Formula & Space group & Functional & Result & experiment \\
\hline
BN on CdI2 & - & r2SCAN+rVV10 with HSE06 band edges & ΔE$_c$ (top layer relative to the bottom layer) 2.49 eV & - \\
PtO2 & Pa-3 & r2SCAN meta-GGA & electronic band gap at the r2SCAN level without SOC 0.08 eV & PtO2 (P-3m1): band gap 1.3 eV (film, optical) \\
Ca$_2$La$_4$Bi$_3$N$_2$ & I4/mmm, No. 139 & r2SCAN+rVV10 & atomic volume 29.1 Å3/atom & - \\
CaMgAgZn2 & Imm2 & r2SCAN meta-GGA & ε$_2$ at 0.5 eV excluding the intraband (Drude) term 78; ε$_2$ at 0.75 eV excluding the intraband (Drude) term 32; ε$_2$ at 1 eV excluding the intraband (Drude) term 22; ε$_2$ at 1.25 eV excluding the intraband (Drude) term 21; ε$_2$ at 1.5 eV excluding the intraband (Drude) term 23; ε$_2$ at 2 eV excluding the intraband (Drude) term 5.3 & - \\